First-principles data

a learned potential, quasi-harmonic to first order, at constant pressure, on a structure that the potential relaxed and DFT didn't predicts that Br₂Mo₃Te₂ [R3] has a Cp at room temperature (MLIP) of 164.5 J/(mol K). PBEsol predicts that A15 SnZr₃ [Pm3̄n] has a wavenumber of the lowest-lying optical phonon at the Brillouin zone centre (negative if imaginary) of 91.45 cm⁻¹, an average linear CTE at room temperature of 9.125 ppm/°C, a Grüneisen γ(300 K) of 1.583, an isobaric heat capacity Cp at room temperature of 101.32 J/(mol K) and a standard entropy at 298.15 K of 155.44 J/(mol K). a learned potential, quasi-harmonic to first order, at constant pressure, on a structure that the potential relaxed and DFT didn't gives GdCo4B4 [P42/nmc] a Cp at room temperature (MLIP) of 178.2 J/(mol K). PET-OMAD-S (machine-learned potential) predicts that Cr (chromium) [Im3̄m] (external pressure of 4 GPa) has an average linear CTE at room temperature of 8.374 ppm/°C, a Grüneisen γ(300 K) of 1.991, an isobaric heat capacity Cp at room temperature of 22.32 J/(mol K) and a standard entropy at 298.15 K of 22.30 J/(mol K). In the lab, Cr (bcc, Im-3m) at ambient pressure shows a linear thermal expansion coefficient of 6 10⁻⁶/K, a Grüneisen parameter of 1.5, a heat capacity of 23.3 J/(mol K) (293 K) and a standard entropy of 23.62 J/(mol K) (298 K). PBEsol predicts that defect chalcopyrite mercury gallium telluride (HgGa2Te4) has a wavenumber of the lowest-lying optical phonon at the Brillouin zone centre (negative if imaginary) of 42.23 cm⁻¹, an average linear CTE at room temperature of 9.238 ppm/°C, a Grüneisen γ(300 K) of 0.666, an isobaric heat capacity Cp at room temperature of 170.10 J/(mol K) and a standard entropy at 298.15 K of 317.73 J/(mol K). PBEsol gives CdO (cadmium oxide) [Fm3̄m] an average linear CTE at room temperature of 12.77 ppm/°C, a Grüneisen γ(300 K) of 1.966, an isobaric heat capacity Cp at room temperature of 45.72 J/(mol K) and a standard entropy at 298.15 K of 57.04 J/(mol K). Measurements on it find a linear thermal expansion coefficient of 14 10⁻⁶/K (NaCl type, 300 to 770 K, dilatometer), a heat capacity of 43.43 J/(mol K) and a standard entropy of 54.8 J/(mol K) (298.15 K, evaluated compilation). PBEsol predicts that GaInBP3 [P3m1] has a wavenumber of the lowest-lying optical phonon at the Brillouin zone centre (negative if imaginary) of 56.13 cm⁻¹, an average linear CTE at room temperature of 5.817 ppm/°C, an in-plane (⊥ c) coefficient of linear thermal expansion at room temperature of 7.966 ppm/°C, a c-axis coefficient of thermal expansion (CTE) at room temperature of 1.519 ppm/°C, a Grüneisen γ(300 K) of 0.811 and an isobaric heat capacity Cp at room temperature of 126.06 J/(mol K). PBEsol, quasi-harmonic to first order, at constant pressure, with the electrons' part, if any gives La2SnTe3 [P42/nmc] an isobaric heat capacity Cp at room temperature (PBEsol) of 150.6 J/(mol K). PBEsol gives AlCu₂Ti [Fm3̄m] a wavenumber of the lowest-lying optical phonon at the Brillouin zone centre (negative if imaginary) of 146.0 cm⁻¹, an average linear CTE at room temperature of 11.46 ppm/°C, a Grüneisen γ(300 K) of 1.751, an isobaric heat capacity Cp at room temperature of 94.56 J/(mol K) and a standard entropy at 298.15 K of 121.32 J/(mol K). PBEsol predicts that Sr₂NBr (strontium nitride bromide) [R3̄m] has an average linear CTE at room temperature of 16.49 ppm/°C, a Grüneisen γ(300 K) of 1.536, an isobaric heat capacity Cp at room temperature of 95.64 J/(mol K) and a standard entropy at 298.15 K of 142.24 J/(mol K). PET-MAD, harmonic, at constant volume, on a structure that the potential relaxed and DFT didn't gives CuS (copper(II) sulfide) [R3̄m] a constant-volume heat capacity CV at 298 K (MLIP, harmonic approximation) of 45.2 J/(mol K). In the lab, CuS (covellite, P63/mmc) shows a heat capacity of 47.64 J/(mol K) (298.15 K). PBEsol gives half-Heusler TiNiSn [F-43m] an average linear CTE at room temperature of 8.473 ppm/°C, a Grüneisen γ(300 K) of 1.554, an isobaric heat capacity Cp at room temperature of 69.81 J/(mol K) and a standard entropy at 298.15 K of 86.19 J/(mol K). When it is measured, the linear thermal expansion coefficient is 10.3 10⁻⁶/K (cubic half-Heusler, 295 K, temperature-dependent powder X-ray diffraction). a learned potential, harmonic, at constant volume, on a structure that the potential relaxed and DFT didn't predicts that Bi₂O₆Te [P2₁/c] has a constant-volume heat capacity CV at 298 K (MLIP, harmonic approximation) of 175.5 J/(mol K). PBEsol, quasi-harmonic to first order, at constant pressure, with the electrons' part, if any predicts that BSi₃Zr₅ [P6₃/mcm] has an isobaric heat capacity Cp at room temperature (PBEsol) of 203.4 J/(mol K). PET-OMAD-S (machine-learned potential) gives defect chalcopyrite ZnGa2Te4 [I-4] an average linear CTE at room temperature of 10.32 ppm/°C, a Grüneisen γ(300 K) of 0.751, an isobaric heat capacity Cp at room temperature of 169.54 J/(mol K) and a standard entropy at 298.15 K of 296.87 J/(mol K). When ZnGa2Te4 (phase not stated) is measured, the heat capacity is 174.8 J/(mol K) (300 K, smoothed values). a learned potential, harmonic, at constant volume, on a structure that the potential relaxed and DFT didn't predicts that As₂CuSc [P4/nmm] has a constant-volume heat capacity CV at 298 K (MLIP, harmonic approximation) of 94.4 J/(mol K). LDA predicts that cubic boron arsenide (BAs) [F4̄3m] has an average linear CTE at room temperature of 3.842 ppm/°C, a Grüneisen γ(300 K) of 0.805, an isobaric heat capacity Cp at room temperature of 34.04 J/(mol K) and a standard entropy at 298.15 K of 31.00 J/(mol K). In the lab, it shows a linear thermal expansion coefficient of 4.2 10⁻⁶/K (cubic), a Grüneisen parameter of 0.82 (cubic), a heat capacity of 34.98 J/(mol K) (300 K, handbook value) and a standard entropy of 31.5 J/(mol K) (298 K). a learned potential, harmonic, at constant volume, on a structure that the potential relaxed and DFT didn't predicts that BaGeNNi [P4/nmm] (element: N) has a constant-volume heat capacity CV at 298 K (MLIP, harmonic approximation) of 89.6 J/(mol K). PBEsol, harmonic, at constant volume gives GeLaRh [I4₁md] a constant-volume heat capacity at 298 K (PBEsol, harmonic approximation) of 72.0 J/(mol K). PBEsol, quasi-harmonic to first order, at constant pressure gives O₃RaZr [Pm3̄m] an isobaric heat capacity Cp at room temperature (PBEsol) of 106.5 J/(mol K). PET-OMAD-S (machine-learned potential) predicts that GeSi [Imm2] has a wavenumber of the lowest-lying optical phonon at the Brillouin zone centre (negative if imaginary) of 94.94 cm⁻¹, an average linear CTE at room temperature of 4.578 ppm/°C, a Grüneisen γ(300 K) of 0.602, an isobaric heat capacity Cp at room temperature of 43.56 J/(mol K) and a standard entropy at 298.15 K of 54.16 J/(mol K). a learned potential, quasi-harmonic to first order, at constant pressure, on a structure that the potential relaxed and DFT didn't gives LuNbC2 [R-3m] a Cp at room temperature (MLIP) of 77.6 J/(mol K). r²SCAN, harmonic, at constant volume gives CaH₃Ni [Pm3̄m] (element: Ni) a harmonic heat capacity CV at 298 K (r2SCAN) of 63.5 J/(mol K). PBEsol predicts that B₆MoNb₂ [R3̄m] has an average linear CTE at room temperature of 8.246 ppm/°C, a Grüneisen γ(300 K) of 2.419, an isobaric heat capacity Cp at room temperature of 152.91 J/(mol K) and a standard entropy at 298.15 K of 136.17 J/(mol K).